DFT results

[r²SCAN] Ce3Si2S8Br (C2/c): energy above hull = 0.0 meV/atom, cohesive energy = 5.05 eV/atom, density = 4.01 g/cm³ [expt.: density = 4.087 g/cm³ (monoclinic, single crystal, X-ray density)]
[r²SCAN] Hf6AlSn (P4/mmm): states at Fermi level with spin-orbit coupling = 0.80 per eV per atom
[r²SCAN shifted to the HSE06 gap] Rb7Cu3O8 (P1): refractive index at 589 nm (at 43° from a) = 1.70, refractive index at 589 nm (at 28° from b) = 2.03, refractive index at 589 nm (at 48° from a) = 2.41
[r²SCAN] Y2Au2Sn (P4_2/mnm): shear modulus = 36.4 GPa, Young's modulus = 95.7 GPa, Poisson ratio = 0.31, density = 9.82 g/cm³, hydrostatic bulk modulus = 85.0 GPa, universal anisotropy index = 0.41
[r²SCAN+rVV10 with HSE06 band edges] P-3m1 CaMg2As2(0001) on P63/mmc Al5C3N(0001): valence offset (film less substrate) = 0.910 eV, conduction offset (film less substrate) = 0.451 eV
[r²SCAN] delafossite SmCuO2: strongest infrared line = 303 cm-1, strongest infrared line's intensity = 1273 km/mol, total infrared intensity = 2161 km/mol, highest polar longitudinal frequency = 714 cm-1
[HSE06 + SOC] Ba2ScSbO6 (Fm-3m), electrons: highest power factor over relaxation time (300 K) = 9.4 ×10¹⁰ W/(m K² s), highest power factor over relaxation time (600 K) = 27 ×10¹⁰ W/(m K² s), highest power factor over relaxation time (900 K) = 48 ×10¹⁰ W/(m K² s)
[HSE06 + SOC] Cd3O2Cl2 (P2_1/c), holes: Seebeck coefficient at 300 K (doping 1e+18 per cm³) = 626 μV/K, Seebeck coefficient at 300 K (doping 1e+19 per cm³) = 428 μV/K, Seebeck coefficient at 300 K (doping 1e+20 per cm³) = 238 μV/K, Seebeck coefficient at 300 K (doping 1e+21 per cm³) = 89 μV/K
[r²SCAN, of the electrons alone, at long wavelengths] 4H-carborundum: birefringence = 0.049, refractive index = 2.574 [expt.: refractive index = 2.712 (4H); SiC (4-layer polytype, P63mc): size of the birefringence = 0.0543 (doped, at 584 nm, interference fringes in a prism)]
[r²SCAN] Nb2Ni2Pd (P4/mbm): mean Bader basin volume (Nb) = 13.4 Å³, mean Bader basin volume (Ni) = 13.5 Å³, mean Bader basin volume (Pd) = 18.3 Å³
[r²SCAN] HfPdSi (P-62m): mean Bader charge (Hf) = 1.67 e, mean Bader charge (Pd) = -0.96 e, mean Bader charge (Si) = -0.71 e
[r²SCAN+U] Np2CmO6 (C2): energy above hull = 17 meV/atom, density = 11.2 g/cm³, net moment = 12 μB per formula unit